Calculated properties

| Crystal | Symmetry | Functional | Result | expt. |
|---|---|---|---|---|
| Tl2LaCu3F12 | P-1 | r²SCAN+U | magnetisation 0.088 T | - |
| triclinic Fe7(HPO4)4(PO4)2 | P-1, triclinic | r²SCAN+U | magnetisation 0.11 T | - |
| monoclinic TlGeVTe3 | P21/m, monoclinic | r²SCAN+rVV10 | magnetisation 0.13 T; spin polarisation at Fermi level 77 % | - |
| tetragonal CrRhTiO6 | P42nm, tetragonal | r²SCAN+U | magnetisation 0.13 T; spin polarisation at Fermi level 100 % | - |
| rhombohedral Na2InPuBr6 | R3, rhombohedral | r²SCAN+rVV10 | magnetisation 0.18 T | - |
| half-Heusler MnPdSb | - | r2SCAN | magnetisation 0.82 T; spin polarisation at Fermi level 37 % | net moment 1.32 μB/atom |
| trigonal Ba8Nb7O24 | P3m1, trigonal | r2SCAN | magnetisation 0.008 T; spin polarisation at Fermi level 16 % | - |
| NbFe4Co | F-43m | r2SCAN | magnetisation 1.53 T; spin polarisation at Fermi level -61 % | - |
| Mg30SnVO32 | P4/mmm | r²SCAN+U | magnetisation 0.057 T | - |
| rhombohedral CaY2Mg9 | R-3m, rhombohedral | r2SCAN | magnetisation 0.033 T; spin polarisation at Fermi level 15 % | - |
| cubic Cs2SrCoF6 | Fm-3m, cubic | r²SCAN+U | magnetisation 0.20 T | - |
| cubic Mn3GeN | Pm-3m, cubic | r2SCAN | magnetisation 0.66 T; spin polarisation at Fermi level -18 % | Mn3GeN (T4 tetragonal, I4/mcm): saturation moment per atom 0.158 μB (approximate, extrapolated to 0 K and infinite field) |
| tetragonal triiron silicide (Fe3Si) | P4/mmm, tetragonal | r2SCAN | magnetisation 1.81 T; spin polarisation at Fermi level -19 % | Fe3Si (Fm-3m): saturation magnetisation 1.24 T |
| Na4In3RuO8 | R-3m | r2SCAN | magnetisation 0.061 T | - |
| orthorhombic Eu2PdGe | Amm2, orthorhombic | r2SCAN | magnetisation 1.58 T; spin polarisation at Fermi level 63 % | - |
| tetragonal GdU4N4S5 | I4/mmm, tetragonal | r2SCAN | magnetisation 0.098 T; spin polarisation at Fermi level -98 % | - |